Computed values

| Crystal | Space group | System | Method | Result | experimental value |
|---|---|---|---|---|---|
| CsRb$_{2}$InF$_{6}$ | Pc, No. 7 | - | DFT (r2SCAN) | density 4.30 g cm⁻³; E$_{coh}$ per atom 3.97 eV per atom | - |
| Ca$_{3}$EuO$_{4}$ | P4/mmm, No. 123 | - | DFT (r2SCAN) | density 4.83 g cm⁻³; ΔE vs. competing phases 31 meV atom⁻¹; E$_{coh}$ per atom 5.61 eV per atom; N(E$_{F}$) 0.10 per eV per atom | - |
| ZrTi$_{2}$Ni$_{2}$Si$_{3}$ | Pm, No. 6 | - | DFT (PBEsol) | density 5.657 g cm⁻³; mean nearest-neighbour distance 2.374 Å; a 4.622 Å; b 3.678 Å; c 6.732 Å; lattice parameter β (conventional cell) 94.75 ° | - |
| TlSb$_{2}$O$_{6}$ | P-31m, No. 162 | - | DFT (r2SCAN) | density 6.79 g cm⁻³; E$_{coh}$ per atom 4.07 eV per atom | - |
| Ir2BeSi | Fm-3m | - | DFT (r2SCAN) | density 14.80 g cm⁻³; ΔE vs. competing phases 63 meV atom⁻¹; E$_{coh}$ per atom 6.36 eV per atom; N(E$_{F}$) 0.27 per eV per atom | - |
| Nd$_{3}$Pt$_{3}$Bi$_{4}$ | R3m, No. 160 | - | DFT (r2SCAN) | density 10.99 g cm⁻³; ΔE vs. competing phases 187 meV atom⁻¹; N(E$_{F}$) 0.61 per eV per atom | - |
| IrOsO$_{4}$ | Cmmm, No. 65 | - | DFT (r2SCAN) | density 11.61 g cm⁻³; E$_{coh}$ per atom 5.47 eV per atom; N(E$_{F}$) 0.19 per eV per atom | - |
| Hf2ZrHgB4 | No. 187 | - | DFT (r2SCAN) | density 11.12 g cm⁻³; ΔE vs. competing phases 35 meV atom⁻¹; E$_{coh}$ per atom 6.28 eV per atom; N(E$_{F}$) 0.18 per eV per atom | - |
| α-TiPt | - | - | DFT (PBEsol) | density 13.34 g cm⁻³; mean nearest-neighbour distance 2.725 Å; a 4.572 Å; b 2.742 Å; c 4.822 Å; mean distance between the titanium site and the 12 closest atoms 2.785 Å | a = 4.59 Å (powder, X-ray diffraction, on the paper's own axes) |
| Au$_{2}$InBi$_{2}$ | P6$_{3}$mc, No. 186 | treated as non-magnetic | DFT (r2SCAN) | density 11.79 g cm⁻³; E$_{coh}$ per atom 2.83 eV per atom; N(E$_{F}$) 0.42 per eV per atom | - |
| Cs$_{4}$RaU$_{3}$O$_{12}$ | Im-3, No. 204 | - | DFT (r2SCAN) | density 7.32 g cm⁻³; ΔE vs. competing phases 48 meV atom⁻¹; E$_{coh}$ per atom 5.69 eV per atom | - |
| Ag2PtBr6 | P-3 | - | r²SCAN+rVV10 | density 5.92 g cm⁻³; ΔE vs. competing phases 24 meV atom⁻¹; E$_{coh}$ per atom 2.76 eV per atom | - |
| WFeP$_{2}$ | P2$_{1}$/m, No. 11 | - | DFT (r2SCAN) | density 9.23 g cm⁻³; ΔE vs. competing phases 54 meV atom⁻¹; E$_{coh}$ per atom 5.24 eV per atom; N(E$_{F}$) 0.45 per eV per atom | - |
| Mo5Si2P | I4/mcm | no spin | DFT (PBE) | density 8.26 g cm⁻³; E$_{coh}$ per atom 5.88 eV per atom; N(E$_{F}$) 0.88 per eV per atom | - |
| ordered In$_{1.5}$Al$_{0.5}$O$_{3}$ | Cm, No. 8 | - | DFT (PBE) | density 6.092 g cm⁻³; mean nearest-neighbour distance 2.010 Å; a 12.24 Å; b 3.253 Å; c 6.629 Å; lattice parameter β (conventional cell) 105.0 ° | - |
| mercury monobromide | C2/m, No. 12 | - | optB86b-vdW | density 7.43 g cm⁻³ | HgBr (I4/mmm): density = 7.51 g/cm³ |